r²SCAN predicts that Zr2NiGa3 (space group R-3m) has a cell volume per atom of 16.1 Å³ per atom.
SevenNet-0 (machine-learned potential) gives As1 In3 N1 Sb1 (space group Cm, monoclinic) (67% unlike-species pairs, Cm ordering) a cell volume per atom of 26.6 Å³ per atom.
r2SCAN+rVV10 gives Cl6 K1 Rb2 Sb1 (space group P2_1/c, monoclinic) a cell volume per atom of 31.9 Å³ per atom.
r²SCAN gives Al3 Cu2 Ta3 (space group P3m1, trigonal) a cell volume per atom of 16.4 Å³ per atom.
r²SCAN gives B1 Ca2 Ru2 Si2 (space group C2/m, monoclinic) a cell volume per atom of 17.8 Å³ per atom.
r2SCAN+U predicts that Ba2 Cu1 Nb1 O6 (space group Fm-3m, cubic) has a cell volume per atom of 13.1 Å³ per atom.
MACE-MPA-0 (machine-learned potential) gives Ga2 N4 Sc1 Y1 (space group P4mm, tetragonal) a cell volume per atom of 11.8 Å³ per atom.
r2SCAN+rVV10 gives Sr6PdPt (space group Amm2) a cell volume per atom of 38.0 Å³ per atom.
LDA gives Cu3 Sb1 Se3 (space group Pnma, orthorhombic) a cell volume per atom of 19.3 Å³ per atom. When Cu3 Sb1 Se3 (Pnma) is measured, the volume is 20.70 Å³/atom (diffraction).
r²SCAN predicts that Cu1 Ga2 Rh4 Zn1 (space group P4/mmm, tetragonal) has a cell volume per atom of 13.3 Å³ per atom.
LDA gives Cu3Au-type Pd3Sn a cell volume per atom of 15.3 Å³ per atom. As measured, it has a volume of 15.61 Å³/atom (diffraction).
r²SCAN predicts that stannite Ag2CoSnS4 has a cell volume per atom of 22.5 Å³ per atom.